Task: estimate the DFT-PBEsol result for Au5Al in P4/mmm (-0.8% biaxial strain in the (001) plane) (remark: doubtful).
Answer: E(ε) − E(0) 0.952 meV/atom

Task: estimate the DFT (r2SCAN) result for Mg2Ni5B2As in P4/mbm.
Answer: reflectance at 450 nm 49 %, reflectance at 550 nm 53 %, reflectance at 633 nm 53 % and reflectance at 650 nm 52 %

Task: estimate the hybrid DFT (HSE06) result for Rh₂Pt₆Zn in P4₂/mnm.
Answer: computed band gap 0.00 eV

Task: estimate the r2SCAN+rVV10 result for CrS₆F₂ in C2/m.
Answer: overall nucleus-to-nucleus thickness of the 2D sheet 3.34 Å, bulk interlayer spacing 5.27 Å and shortest interlayer contact 2.93 Å

Q: What does PET-OMat-S (machine-learned potential) give for LiTaO₃ in Pnma (at p = 6 GPa)?
A: The V/N is 9.6 Å^3/atom.
In the lab, LiTaO3 (R3c) at ambient pressure shows a volume of 10.56 Å³/atom (diffraction).

Task: estimate the r2SCAN+rVV10 with HSE06 band edges result for the point defect Se(Br) in RbTi₂Br₉ in P2/c (Wyckoff 2f, x = 0.5, y = 0.46, z = 0.25).
Answer: number of unpaired electrons in the +1 charge state 0.00, number of unpaired electrons in the 0 charge state 1 and number of unpaired electrons in the -1 charge state 0.00

Task: estimate the DFT (r2SCAN) result for Pm₂RhSi₃ in P6/mmm.
Answer: V/N 20.3 Å^3/atom

Q: What does r2SCAN+rVV10 give for UO2(H2PO2)2·H2O in P21/c?
A: The Vzz at the U nucleus is 101 ×10²¹ V/m² and the asymmetry parameter η of the U EFG tensor is 0.24.